First-principles data

1. tetragonal zinc diphosphide, +1% isotropic strain within the (001) plane: r2SCAN meta-GGA lowest q = 0 optical phonon frequency ν_opt (minus sign if imaginary) 59.68 cm⁻¹, mean clamped-ion dielectric constant 9.002, directionally averaged long-wavelength refractive index 3.000; vs lab value: unstrained ZnP2 (P41212): refractive index 3.115 (single crystal, at 632.8 nm, along c, 293 K)